Calculated properties

| crystal | space group | case | method | result | experimental value |
|---|---|---|---|---|---|
| ZrInN2 | P4/mmm | - | PET-OMAD-S (machine-learned potential) | average linear thermal expansion coefficient at room temperature 10.84 ppm/°C; Grüneisen coefficient at a temperature of 300 K 2.207; Cp at room temperature 85.84 J/(mol K); S at 298.15 K 92.52 J/(mol K) | - |
| KPd2Br5 | Fdd2 | - | a learned potential, harmonic, at constant volume, on a structure that the potential relaxed and DFT didn't | MLIP harmonic CV(298 K) 191.2 J/(mol K) | - |
| γ-lithium iron(III) oxide (LiFeO2) | - | - | harmonic phonons (r²SCAN+U, with PBE+U's Born charges) | vibrational entropy at 298 K (r2SCAN+U) 66.8 J/(mol K); r2SCAN+U frequency of the lowest cell-doubling zone-boundary phonon (imaginary modes listed as negative) 116 cm⁻¹; high-to-low edge ratio of the lowest vibrational band gap in r2SCAN with a Hubbard U correction (1 if no gap exists) 1; highest zone-centre mode frequency from r²SCAN+U, neglecting LO–TO splitting 535 cm⁻¹; frequency of the most unstable phonon mode from r²SCAN+U (negative, or 0 if all modes are stable) 0 cm⁻¹; lowest q = 0 optical phonon wavenumber at the r2SCAN+U level (negative for an unstable mode) 145 cm⁻¹ | LiFeO2 (phase not stated): standard entropy 75.3 J/(mol K) (298 K) |
| KTcO3 | Pm-3m | double counting: following, kelvin: 600 | PBEsol+DMFT at 600 K | proportion of states on the magnetic ions at the poorer edge of the DMFT band gap, defined as 0 if the gap is absent or set by a broad band 0.0 %; electronic heat capacity coefficient by DMFT 6.5 mJ/(mol K²) | - |
| NbNi2Be3 | P6/mmm | - | PBEsol, quasi-harmonic to first order, at constant pressure, with the electrons' part, if any | constant-pressure heat capacity at room temperature calculated with PBEsol 121.2 J/(mol K) | - |
| InBr (indium(I) bromide) | Cmcm | - | PET-OMAD-S (machine-learned potential) | softest optical mode frequency at q = 0 (negative if unstable) 21.94 cm⁻¹; average linear thermal expansion coefficient at room temperature 45.03 ppm/°C; Grüneisen coefficient at a temperature of 300 K 2.115; Cp at room temperature 53.70 J/(mol K); S at 298.15 K 113.96 J/(mol K) | heat capacity 51 J/(mol K) (298 K), standard entropy 113 J/(mol K) (298.15 K) |
| CsNb2HO5 | Pna2_1 | - | a learned potential, harmonic, on a structure that the potential relaxed and DFT didn't | MLIP ratio of the top to the bottom of the first phonon gap (1 if gapless) 1.04; MLIP zero-point energy E_ZPE 75.9 meV atom⁻¹; S_vib (298 K, MLIP) 202.5 J/(mol K) | - |
| TlBiTe2 (thallium bismuth telluride) | R-3m | - | PET-OMAD-S (machine-learned potential) | softest optical mode frequency at q = 0 (negative if unstable) 48.63 cm⁻¹; average linear thermal expansion coefficient at room temperature 19.26 ppm/°C; Grüneisen coefficient at a temperature of 300 K 1.465; Cp at room temperature 101.24 J/(mol K); S at 298.15 K 220.32 J/(mol K) | - |
| A15 Nb3Sb | - | - | PBEsol | average linear thermal expansion coefficient at room temperature 6.889 ppm/°C; Grüneisen coefficient at a temperature of 300 K 1.763; Cp at room temperature 96.52 J/(mol K); S at 298.15 K 126.36 J/(mol K) | Nb0.75Sb0.25 (alloy, Pm-3n): heat capacity 24.45 J/(mol K) (300 K, heat-pulse calorimetry) |
| LaZnSbO | P4/nmm | element: Sb | a learned potential, harmonic, at constant volume, on a structure that the potential relaxed and DFT didn't | MLIP harmonic CV(298 K) 91.6 J/(mol K) | - |
| CsCl-type TiOs | - | - | PBEsol | average linear thermal expansion coefficient at room temperature 5.599 ppm/°C; Grüneisen coefficient at a temperature of 300 K 1.720; Cp at room temperature 46.00 J/(mol K); S at 298.15 K 54.96 J/(mol K) | - |
| Cs2PaCl6 (cesium hexachloroprotactinate(IV)) | Fm-3m | element: Cs | PBEsol, harmonic | top-to-bottom frequency ratio of the lowest-lying gap in the PBEsol phonon spectrum (1 when there is no gap) 1.22; E_ZPE from PBEsol phonons 20.4 meV atom⁻¹; vibrational contribution to the entropy at T = 298 K from DFT-PBEsol 446.4 J/(mol K); PBEsol harmonic phonon heat capacity CV at 298 K 216.0 J/(mol K); average Cs vibrational frequency (PBEsol) 39 cm⁻¹; 1D u_rms (Cs, 298 K, PBEsol) 0.220 Å | - |
| Li4PbO4 (lithium orthoplumbate) | P-43m | - | a learned potential, harmonic, at constant volume, on a structure that the potential relaxed and DFT didn't | MLIP harmonic CV(298 K) 161.1 J/(mol K) | - |
| C40 niobium disilicide (NbSi2) | - | - | PET-OMAD-S (machine-learned potential) | softest optical mode frequency at q = 0 (negative if unstable) 149.3 cm⁻¹; average linear thermal expansion coefficient at room temperature 8.224 ppm/°C; Grüneisen coefficient at a temperature of 300 K 1.566; Cp at room temperature 66.27 J/(mol K); S at 298.15 K 66.99 J/(mol K) | linear thermal expansion coefficient 8.6 10⁻⁶/K, heat capacity 64.6 J/(mol K) (298.15 K), standard entropy 69.9 J/(mol K) (hexagonal, 298 K) |
| CaIrH3 | Pm-3m | element: Ir | r²SCAN, harmonic | ω_upper/ω_lower of the lowest phonon gap (r2SCAN, 1 if none) 2.69; E_ZPE (r2SCAN) 113.9 meV atom⁻¹; lattice vibrational entropy (r2SCAN, T = 298 K) 80.0 J/(mol K); average vibrational frequency of Ir (r2SCAN) 110 cm⁻¹; r²SCAN average force constant of iridium 189 N/m; RMS displacement of Ir along one axis at 0 K (r2SCAN) 0.0304 Å | - |
| NbO | Pm-3m | double counting: following, kelvin: 600 | PBEsol+DMFT at 600 K, paramagnetic | band gap of the paramagnetic state from DMFT 0.0 eV; DMFT mass enhancement 1/Z 1.1; DMFT-calculated electronic heat capacity coefficient per f.u. 2.6 mJ/(mol K²); max. long-lived local moment mz (DMFT, PM phase) 0.1 Bohr magnetons; maximum root-mean-square z component of the instantaneous local moment in DMFT 1.58 Bohr magnetons | NbO (Pm-3m): band gap 0 eV (a metal, no gap); NbO (ordered defect NaCl, Pm-3m): Sommerfeld coefficient 2.48 mJ/(mol K²) |
| Ni3Ga4Si3 | Im-3m | - | a learned potential, quasi-harmonic to first order, at constant pressure, on a structure that the potential relaxed and DFT didn't | Cp at room temperature (MLIP) 239 J/(mol K) | - |
| γ′-Ni3Ga | - | double counting: fixed, kelvin: 600 | PBEsol+DMFT at 600 K with a fixed double counting, paramagnetic | band gap of the paramagnetic state from DMFT 0.0 eV; DMFT mass enhancement 1/Z 1.7; DMFT-calculated electronic heat capacity coefficient per f.u. 22.2 mJ/(mol K²); max. long-lived local moment mz (DMFT, PM phase) 0.2 Bohr magnetons; maximum root-mean-square z component of the instantaneous local moment in DMFT 1.01 Bohr magnetons | Ni3Ga (Cu3Au type, Pm-3m): band gap 0 eV (a metal, no gap), Sommerfeld coefficient 24 mJ/(mol K²) |
| Ni2ZrAl | Fm-3m | - | PBEsol, quasi-harmonic to first order, at constant pressure | constant-pressure heat capacity at room temperature calculated with PBEsol 97.2 J/(mol K) | - |
| ZrPt5GaAl | I4mm | - | r²SCAN, harmonic, at constant volume | harmonic heat capacity at 298 K by r2SCAN 190.4 J/(mol K) | - |
| CsCu3S2 | P-3m1 | element: Cu | PBEsol, harmonic | top-to-bottom frequency ratio of the lowest-lying gap in the PBEsol phonon spectrum (1 when there is no gap) 1.53; E_ZPE from PBEsol phonons 31.2 meV atom⁻¹; vibrational contribution to the entropy at T = 298 K from DFT-PBEsol 236.4 J/(mol K); PBEsol harmonic phonon heat capacity CV at 298 K 138.0 J/(mol K); average Cu vibrational frequency (PBEsol) 141 cm⁻¹; 1D u_rms (Cu, 298 K, PBEsol) 0.156 Å | - |
| TaHfC2 | P4/mmm | - | PET-OMAD-S (machine-learned potential) | S at 298.15 K 81.28 J/(mol K) | - |
| Li2PbGeS4 | P4122 | - | r²SCAN, harmonic | ω_upper/ω_lower of the lowest phonon gap (r2SCAN, 1 if none) 1; E_ZPE (r2SCAN) 33.7 meV atom⁻¹; lattice vibrational entropy (r2SCAN, T = 298 K) 264.8 J/(mol K) | - |
| Heusler TiCu2In | - | - | PBEsol | softest optical mode frequency at q = 0 (negative if unstable) 139.8 cm⁻¹; average linear thermal expansion coefficient at room temperature 12.75 ppm/°C; Grüneisen coefficient at a temperature of 300 K 1.946; Cp at room temperature 98.16 J/(mol K); S at 298.15 K 141.84 J/(mol K) | - |